Simulation summary

Within PET-MAD-S 1.6+D3(BJ) (machine-learned potential), tetragonal CdMgSe4Zn2 (P-42m) is found to have a frequency of the lowest Γ-point optical mode (negative values denote imaginary frequencies) of 54.88 cm-1, a Tr(κ_L)/3 at 300 K of 8.704 W/m·K, a lattice thermal conductivity perpendicular to the c axis at 300 K of 8.705 W/m·K, a c-axis lattice thermal conductivity at 300 K of 8.701 W/m·K and a directionally averaged lattice thermal conductivity at 300 K without isotope scattering of 9.052 W/m·K. Fm-3m DyH2(110)/Cmc21 Ca3Ti2O7(100) was studied in r2SCAN+rVV10 with HSE06 band edges (remark: this method failed a lab check: a barrier's change between two metals on one substrate; 4f levels left out), where its electron barrier height equals 0.24 eV and its hole barrier height equals 3.80 eV. trigonal GaO3Si (P-31m) (absolute temperature 300 K) was studied in r2SCAN, where its cubic-to-harmonic force ratio in percent at classical thermal displacements equals 11, its four-phonon percentage of the total scattering rate of heat-carrying phonons equals 2 and its Wigner coherence term as a percentage of total κ_L equals 1. Measurements on CuOPU (P4/nmm) find an ordered moment of 2.42 μB (for U, 2 K, neutron powder diffraction). tetragonal CuOPU (P4/nmm) was studied in r2SCAN, where its largest sphere-integrated spin magnetic moment equals 1.77 μ_B. rhombohedral CHf2Zn (R-3m) was studied in r2SCAN, where its wavelength of the reflectance dip equals 490 nm and its dip reflectivity R_dip equals 37 %. orthorhombic Se2SrTe (Pmn21) was studied in r2SCAN (remark: signs depend on the cell's orientation), where its SHG tensor component d33 equals 186 pm/V, its SHG tensor component d31 equals 156 pm/V and its SHG tensor component d32 equals -0.15 pm/V. The (10-1) surface of Ba2GeSe4 (P21/m) (ending in Ba over Se) was studied in r2SCAN+rVV10, where its outward relaxation of surface Ba atoms relative to the slab center equals -0.27 Å. orthorhombic S4Sc6Zn (Cmcm) was studied in r2SCAN, where its N_3d(E_F) of Zn in states/(eV·Zn atom) equals 0.020, its N_3d(E_F) of Sc in states/(eV·Sc atom) equals 0.93 and its N_3p(E_F) of S in states/(eV·S atom) equals 0.053.